K2Cr3Cl2F6 (P21/c); r2SCAN+U; average atomic basin volume of potassium from Bader analysis 19.7 Å³; average atomic basin volume of chromium from Bader analysis 11.5 Å³; average atomic basin volume of chlorine from Bader analysis 33.4 Å³; average atomic basin volume of fluorine from Bader analysis 14.6 Å³
perovskite GdScO₃; DFT-HSE06; mean atomic volume 12.5 Å3/atom [expt.: volume 12.47 Å³/atom (diffraction)]